Computed values

## Ag4Au2Sn3 (No. 12)
r2SCAN meta-GGA results
cell volume per atom: 20.9 A^3/atom

## V2Co3Ni (No. 65)
r2SCAN meta-GGA results
remark: without LO-TO splitting
maximum zone-center phonon frequency (no LO-TO splitting): 312 cm-1

## Y4SnTe4 (No. 12), T = 600 K
r2SCAN+rVV10 results
frequency ω at which the normalized cumulative κ_L reaches 50%: 41 cm-1
frequency ω at which the normalized cumulative κ_L reaches 90%: 101 cm-1

## Rb2Mg2SeS2 (C2/m)
r2SCAN+rVV10 shifted to the HSE06 gap results
calculated blueshift of the absorption onset from the bandgap: 1.17 eV
energy at which direct absorption first reaches 10 per micrometre: 4.47 eV
direct contribution to the absorption coefficient at 589 nm: 0.00 per μm
ideal solar conversion efficiency of a 0.5 micron thick PV cell without phonon-assisted absorption: 2.7 %

## Mg2Zn3Ga2 (No. 12)
r2SCAN meta-GGA results
reflectance (λ = 450 nm): 78 %
reflectance (λ = 550 nm): 68 %
reflectance (λ = 633 nm): 67 %
reflectance (λ = 650 nm): 67 %

## SrFe2OS2 (No. 59)
r2SCAN and HSE06 results
low-frequency dielectric constant: 12.5

## BN (F-43m), B on N's site
r2SCAN with HSE06 band edges results
no. of unpaired electrons for defect charge +2: 0.00
no. of unpaired electrons for defect charge +1: 1
no. of unpaired electrons for defect charge 0: 0.00
no. of unpaired electrons for defect charge -1: 1
no. of unpaired electrons for defect charge -2: 0.00

## FeRhPdCu (F-43m)
r2SCAN meta-GGA results
absorption cross section per unit volume of a small sphere in water from 400 to 700 nm: 11 μm²/μm³
absorption cross section per unit volume of a small sphere in water from 700 to 1350 nm: 3.7 μm²/μm³

## PtCoRh4Al6 (Amm2)
PET-OMat-S (machine-learned potential) results
K_0: 184 GPa

## cadmium perrhenate (No. 164)
HSE06 with spin-orbit coupling where it matters, at 300 K results
density of states effective mass of holes calculated with the HSE06 hybrid functional: 13.61 m_0

## silver indium tungstate (No. 13)
HSE06 hybrid DFT results
high-frequency dielectric constant: 4.48
index of refraction: 2.12
Δn: 0.108
sub-bandgap reflectance: 0.128
clamped-ion polarisability: 19.4 Å³ per formula unit

## Al5C3N (No. 186), electron transport
HSE06 with spin–orbit coupling results
600 K Seebeck coefficient when doped to 1e+18 carriers per cubic centimeter: -574 μV/K
600 K Seebeck coefficient when doped to 1e+19 carriers per cubic centimeter: -377 μV/K
600 K Seebeck coefficient when doped to 1e+20 carriers per cubic centimeter: -191 μV/K
600 K Seebeck coefficient when doped to 1e+21 carriers per cubic centimeter: -51 μV/K

## Ta5Si3 on Ge(001)
r2SCAN with HSE06 band edges results
n-type Schottky barrier: 0.579 eV
p-type Schottky barrier: 0.0741 eV

## Sr2MgPd3Al4 (No. 115)
r2SCAN meta-GGA results
interband part of Im ε(ω) at a photon energy of 0.5 eV: 76
interband part of Im ε(ω) at a photon energy of 0.75 eV: 42
interband part of Im ε(ω) at a photon energy of 1 eV: 36
interband part of Im ε(ω) at a photon energy of 1.25 eV: 22
interband part of Im ε(ω) at a photon energy of 1.5 eV: 16
interband part of Im ε(ω) at a photon energy of 2 eV: 7.6

## half-Heusler ZrNiBi(110) surface, d_slab = 4.4 Å
r2SCAN+rVV10 results
density of states N(E) averaged over approximately E_F ± 0.2 eV: 1.558 states/eV per atom

## tetragonal lithium yttrium fluoride, T = 300 K
r2SCAN meta-GGA results
phonon thermal conductivity in the a direction inside one 100 nm grain: 3.6 W/m-K
lattice thermal conductivity along the b axis within a single 100 nm grain: 3.6 W/m-K
κ_L ∥ c (within one 100 nm grain): 4.8 W/m-K

## a-Al0.6Si0.22Ti0.18O1.7
r2SCAN meta-GGA results
remark: a learned potential made the glass
static k value: 8.863

## TaMn3Ni12 (No. 229)
r2SCAN meta-GGA results
net spin moment: 1.04 Bohr magnetons per atom

## CdIn4Sb4Se (No. 160)
PET-MAD-S 1.6 (machine-learned potential) results
remark: without LO-TO splitting
maximum zone-center phonon frequency (no LO-TO splitting): 196 cm-1

## Ba3MnGe2O8 (P-3m1)
HSE06 hybrid DFT results
largest sphere-integrated Mn moment magnitude: 4.28 Bohr magnetons

## V2WMn3 (No. 123)
r2SCAN with spin–orbit coupling results
spin-only magnetisation: 0.30 T

## Sr2ScGaSe5 (Cmc21)
r2SCAN+rVV10 results
distance to the convex hull: 8 meV atom⁻¹
cohesive energy per atom: 4.57 eV per atom
crystallographic density D_x: 4.94 g/cm^3

## Ba2C (P4/mmm)
r2SCAN meta-GGA results
Ba 5d contribution to N(E_F) in states per eV per Ba atom: 0.77
C 2p contribution to N(E_F) in states per eV per C atom: 0.19

## Ca3Ga3Sn2O12 (No. 230)
r2SCAN meta-GGA results
calculated insulating-spin bandgap: 3.91 eV

## ScAl7N8 (Cm)
r2SCAN meta-GGA results
one-dimensional rms displacement of Sc atoms at 298 K: 0.059 angstrom
one-dimensional rms displacement of Al atoms at 298 K: 0.058 angstrom
one-dimensional rms displacement of N atoms at 298 K: 0.061 angstrom

## Na2In2SeS3 (C2)
HSE06 hybrid DFT results
calculated lowest direct bandgap: 2.83 eV
calculated band gap with SOC: 2.82 eV
expt.: NaInS1.5Se0.5 (alloy, R-3m): band gap 2.89 eV (optical reflectance)

## Cs4IrO5 (No. 79)
r2SCAN meta-GGA results
formation enthalpy: -1.29 eV per atom

## orthorhombic lanthanum indate (No. 62), neutral missing O atom (v_O), lattice site 8d, (x, y, z) = (0.2, 0.56, 0.7), μ_O at the O-rich limit
r2SCAN meta-GGA results
energy of formation: 4.96 eV

## ordered Ba2ZnAs1.5P0.5 (No. 8)
DFT (PBEsol) results
remark: without LO-TO splitting
maximum zone-center phonon frequency (no LO-TO splitting): 252 cm-1

## Pna21 ZnCl2(100) on P-3m1 SnS2(0001)
r2SCAN+rVV10 results
work of separation: 0.31 J/m^2
shortest distance across the interface: 2.48 angstrom
interfacial dipole shift: 1.45 eV

## Ho4Zr3O12 (No. 2)
HSE06 hybrid DFT results
remark: 4f levels left out
calculated band gap: 5.85 eV

## TlFe2PdCl8 (No. 12)
r2SCAN+U+rVV10 results
magnitude of m_s(Fe) with SOC: 3.82 Bohr magnetons
magnitude of m_s(Pd) with SOC: 0.46 Bohr magnetons